Cu3Au-type Pt3Ti, at p = 8 GPa / HISS+SOC / lowest optical phonon at the zone centre (negative if imaginary) 116.7 cm⁻¹
Sr2HfS4 (Pbam), holes / HSE06 + spin-orbit coupling / Seebeck coefficient at 300 K (doping 1e+18 per cm³) 458 μV/K / Seebeck coefficient at 300 K (doping 1e+19 per cm³) 266 μV/K / Seebeck coefficient at 300 K (doping 1e+20 per cm³) 113 μV/K / Seebeck coefficient at 300 K (doping 1e+21 per cm³) 40 μV/K
orthorhombic AlInZnO4 (Cmcm), neutral V_Zn defect, zinc-rich environment / r²SCAN / unrelaxed formation energy 6.61 eV / change of net moment 2 μB
monolayer SnS supported on Ti(10-10) / r2SCAN+rVV10 (remark: the sheet didn't stay whole) / unrelaxed work of separation 5.345 J/m² / work function of the contact 3.886 eV / change of vacuum level on adding the sheet 0.556 eV
alpha′-Ga2S3 (Cc), under biaxial strain of +2.4% in the (001) plane / HSE06 / lattice constant a 11.55 Å / lattice constant b 6.624 Å / lattice constant c 7.066 Å / density 3.402 g/cm³ / mean distance to the nearest neighbour 2.251 Å / shortest distance from Ga to its first shell of neighbours 2.208 Å; vs experimental value: Ga2S3 (Cc): a = 11.121, b = 6.409, c = 7.012 Å (powder, synchrotron X-ray diffraction, on the paper's own axes); unstrained Ga2S3 (Cc): density = 3.75 g/cm³
tetragonal Sn3AuRh4Sr2 (P-4m2) / r²SCAN / absorption of a small sphere in water (400 to 700 nm) 22 μm²/μm³ / absorption of a small sphere in water (700 to 1350 nm) 5.9 μm²/μm³
MnPd5Al (P4/mmm) / r²SCAN / bulk modulus 149 GPa
monoclinic C6H8N2O2 (P21/c), +2.4% (001) biaxial strain, out-of-plane dimension fixed / RS-DDH / calculated band gap 4.6 eV
V2RuIr5 (Amm2) / r²SCAN / mean Bader basin volume (V) 8.5 Å³ / mean Bader basin volume (Ru) 13.8 Å³ / mean Bader basin volume (Ir) 15.8 Å³
B-type Tb2Si2O7, (001) facet, terminated by O over O, O and Si, from the bulk band edges / r²SCAN (remark: 4f levels left out) / surface electron affinity 1.9 eV
monoclinic SnAgSr2 (C2) / MACE-MPA-0 (machine-learned potential) (remark: doubtful: it relaxed to a cell whose proportions differ from the given one's by over 8%) / highest zone-centre vibration of the computed cell 121.8 cm⁻¹
Mg2Si2As3P (C2), holes / r2SCAN + spin-orbit coupling / highest power factor over relaxation time (300 K) 21 ×10¹⁰ W/(m K² s) / highest power factor over relaxation time (600 K) 46 ×10¹⁰ W/(m K² s) / highest power factor over relaxation time (900 K) 59 ×10¹⁰ W/(m K² s)
TiPt8/β-Ga2O3(100) / r²SCAN / interface energy 1.26 J/m²
monoclinic ScCa2NaCl8 (P2/m) / r2SCAN+rVV10 / energy of formation -2.6 eV/atom
Al0.9375Ga0.0625As0.75P0.25/InxGa1−xP (x = 0.625) interface (substrate: GaAs(110)) / HSE06 + spin-orbit coupling / electron barrier from the first layer into the second -0.004 eV / hole barrier from the first layer into the second -0.214 eV / calculated first layer's gap 1.979 eV / calculated second layer's gap 1.761 eV
tetragonal InY6La (P4/mmm) / r²SCAN / volume 32 Å³/atom
rhombohedral Cd2Mg2KAs3 (R-3m) / HSE06 / calculated smallest direct gap 0.833 eV / hole mass (harmonic mean over directions) 0.141 m_e
orthorhombic Mn3As2 (Cmc21) / r²SCAN / electrons per atom (filled shells, Mn 3d) 5.5 / band centre from the Fermi level (filled shells, Mn 3d) -3.56 eV / electrons per atom (filled shells, As 4s) 1.7 / band centre from the Fermi level (filled shells, As 4s) -11.81 eV / electrons per atom (filled shells, As 4p) 4.3 / band centre from the Fermi level (filled shells, As 4p) -3.84 eV
hexagonal GaN(10-10) covered by cubic HfO2(111) / r2SCAN+rVV10 / work of separation 1.75 J/m² / shortest distance across 1.92 Å / interface dipole -0.0834 eV
tetragonal Sn4Se5 (I4/m) / r²SCAN / lowest optical phonon at the zone centre (negative if imaginary) 39.91 cm⁻¹
orthorhombic Be4ZnSeTe4 (Imm2) / PBEsol / volume 22 Å³/atom
trigonal PbAs4Te7 (P-3m1) / r2SCAN+rVV10 / mean Bader basin volume (Pb) 26.6 Å³ / mean Bader basin volume (As) 20.8 Å³ / mean Bader basin volume (Te) 34.1 Å³
tetragonal Ga3ZnNi4Y2 (P-4m2) / r²SCAN / nearest neighbours (Ni–Ga) 2.37 Å / nearest neighbours (Ni–Zn) 2.43 Å / nearest neighbours (Y–Ni) 3.03 Å
monoclinic HfLiRbSe3 (P21/m) / r2SCAN+rVV10 / nearest neighbours (Li–Se) 2.48 Å / nearest neighbours (Hf–Se) 2.58 Å / nearest neighbours (Rb–Se) 3.40 Å
monoclinic C6H16N6O10Zn (C2/c) / r2SCAN+rVV10 / energy above hull 47 meV/atom / cohesive energy 4.46 eV/atom / density 1.92 g/cm³
monoclinic CdAg2SiSeS3 (Cm), neutral V_Si defect, silicon-rich environment / r²SCAN / unrelaxed formation energy 6.34 eV / change of net moment 0.0 μB
tetragonal ZnCdSe2 (I-42d), Cd_i defect / r2SCAN+rVV10 with HSE06 band edges (remark: further charges may be stable) / unpaired electrons (charge +2) 0.00 / unpaired electrons (charge +1) 1
Cu15Si4(100) covered by Ni2In3(01-11) / r2SCAN+rVV10 / work of separation 2.32 J/m² / shortest distance across 2.21 Å / contact potential -0.44 eV
HfGa2Al3 (P-4m2) / r²SCAN / states at the Fermi level 0.30 per eV per atom
tetragonal BiIn2S (P4/mmm) / GAM / density of states within about 0.2 eV of the Fermi level 0.426 states/eV per atom / mean Fermi velocity 8.077 10⁵ m/s
monoclinic ULa2Sr3As6 (C2/m) / r2SCAN+rVV10 shifted to the HSE06 gap / calculated onset above band gap 0.06 eV / onset of direct absorption at 10 per μm 1.58 eV / direct absorption at 589 nm 36 per μm / efficiency of an ideal solar cell 0.5 μm thick by direct absorption 30.6 %
orthorhombic AlCaKTe3 (Cmcm) / r2SCAN+rVV10 / mean Bader basin volume (K) 23.0 Å³ / mean Bader basin volume (Ca) 14.5 Å³ / mean Bader basin volume (Al) 8.7 Å³ / mean Bader basin volume (Te) 52.7 Å³